DFT results

[r²SCAN+rVV10] BaGeTe₃ [C2/m, No. 12]: ratio of bulk to shear moduli (K/G) = 3.39, P-wave velocity V_P = 2.52 km/s, speed of sound (transverse waves) = 1.16 km/s, mean acoustic wave velocity = 1.30 km/s, Debye temperature θ_D = 117 K, minimum phonon thermal conductivity = 0.25 W/(m K)
[r²SCAN] Au₂Cu₂In [C2/m, No. 12]: absorptive part ε_2 of the interband dielectric function averaged from 800 to 2500 nm = 21
[HSE06] AsO₆PbPt [P312, No. 149]: calculated electronic band gap = 0.00 eV
[r²SCAN] Ag₃Ga₂Sn₂ [P1̄, No. 2]: ε_2^inter(0.5 eV) = 86, ε_2^inter(0.75 eV) = 63, ε_2^inter(1 eV) = 59, ε_2^inter(1.25 eV) = 50, ε_2^inter(1.5 eV) = 37, ε_2^inter(2 eV) = 17
[r²SCAN+rVV10 with HSE06 band edges] NaBiO₃(0001) [R3̄] with a Pd(111) [Fm3̄m] overlayer (remark: this method failed a lab check: a barrier's change between two metals on one substrate): n-type barrier height = -0.294 eV, p-type barrier height = 2.93 eV
[r²SCAN] Ga₃GePdRhSc₃ [P6̄, No. 174]: maximum ρλ over the transport axes = 32.1 ×10⁻¹⁶ Ω m²
[r²SCAN+rVV10] CdGeK₂Se₄ [I4̄, No. 82]: electron DOS mass m_de = 0.31 mₑ, N_c at room temperature = 4.3e+18 per cm³, energy separation between the two lowest conduction bands = 1.92 eV, effective hole mass = 0.85 mₑ, density of states effective mass of holes = 0.87 mₑ, N_v at room temperature = 2e+19 per cm³
[r²SCAN] ordered Ga₀.₇₅Al₀.₂₅N [Pm, No. 6]: high-frequency dielectric constant ε_∞ (r2SCAN) = 5.07
[r²SCAN] orthorhombic bismuth metasilicate [Cmc2₁, No. 36]: calculated density = 7.82 g/cm³, energy relative to competing phases = 11 meV atom⁻¹, E_coh = 4.91 eV per atom
[r²SCAN] B₄MnVW₂ [Pmm2, No. 25]: maximum ρλ over the transport axes = 16.3 ×10⁻¹⁶ Ω m², transport spin polarization = -12 %
[r²SCAN+U+rVV10 shifted to the HSE06 gap] Br₉TeW [P2₁/m, No. 11]: n at 589 nm along the indicatrix axis 30° from the crystallographic c axis = 2.43, refractive index n at 17° from [100] (λ = 589 nm) = 2.70, refractive index n_b at 589 nm = 2.67
[r²SCAN+rVV10] C16H12O [P-1]: stiffness coefficient c24 = -0.1 GPa, stiffness coefficient c25 = -0.2 GPa, stiffness coefficient c26 = 3.5 GPa, stiffness coefficient c34 = -1.3 GPa, stiffness coefficient c35 = 1.1 GPa, stiffness coefficient c36 = 0.9 GPa
[HSE06] ordered In₀.₈Ga₀.₂P₀.₂As₀.₈ [R3m, No. 160], +3% (0001) biaxial strain: calculated smallest direct gap = 0.360 eV
[r²SCAN+rVV10 with HSE06 band edges] RuSi(110) [P2₁3] with a Nd(0001) [P6₃/mmc] overlayer (remark: this method failed a lab check: a barrier's change between two metals on one substrate; 4f levels left out): n-type barrier height = 0.454 eV, p-type barrier height = 0.242 eV
[r²SCAN] CdO₃Zn₂ [Cc, No. 9]: average energy of the polar longitudinal-optic modes = 62 meV
[r²SCAN] Mg₆Pd₅Rh [Cmmm, No. 65]: E_f = -0.70 eV per atom
[HSE06 with spin–orbit coupling] Ge₇Si₂₅ [P1, No. 1]: S (undoped, τ ∝ 1/DOS, 600 K) = 14 μV/K, S (undoped, τ ∝ 1/DOS, 900 K) = 37 μV/K
[HSE06] Zn3WN4 [Pmn21], Cd substituting for Zn (site 2 of 2), 1 in 12: calculated largest gap near E_F = 3.632 eV, calculated energy of the lowest unoccupied state relative to the highest occupied state = 3.632 eV; vs measured: undoped Zn3WN4 (Pmn21): band gap = 4.0 eV (powder, diffuse reflectance)
[r²SCAN] PdSn [Pnma]: Pd 4d PDOS per atom integrated over occupied states = 9.3, band center ε_4d − E_F of occupied Pd states = -3.67 eV, Sn 5s PDOS per atom integrated over occupied states = 1.5, band center ε_5s − E_F of occupied Sn states = -7.61 eV, Sn 5p PDOS per atom integrated over occupied states = 2.5, band center ε_5p − E_F of occupied Sn states = -3.50 eV
[r²SCAN] O₃RhY [Pnma, No. 62]: E_f = -2.44 eV per atom
[r²SCAN] AgMoO₆Ti [P1, No. 1]: O 2p PDOS per atom integrated over occupied states = 4.8, VBM-referenced center of mass of the occupied O 2p partial DOS = -3.08 eV
[r²SCAN] Ruddlesden–Popper Nd₂O₅S₂Ti₂: Bader partial charge averaged over Nd sites = 2.06 e, Bader partial charge averaged over Ti sites = 2.32 e, Bader partial charge averaged over O sites = -1.24 e, Bader partial charge averaged over S sites = -1.29 e
[r²SCAN with HSE06 band edges] Ge₃O₈Sr₂ [C2/m, No. 12], nitrogen incorporated on the oxygen sublattice (N_O), 4i, frac. coords. 0.09 0 0.4, growth conditions minimizing the defect's E_form: defect formation energy ΔH_D,q (q = +1, E_F = E_V) = 2.57 eV, defect formation energy ΔH_D,q (q = 0, E_F = E_V) = 3.15 eV, defect formation energy ΔH_D,q (q = -1, E_F = E_V) = 5.21 eV
[PBEsol] BiO₂PPd₂Sc₂ [P4mm, No. 99]: C33 = 86.68 GPa, C44 = 0.79 GPa, Poisson's ratio (Voigt–Reuss–Hill average) = 0.430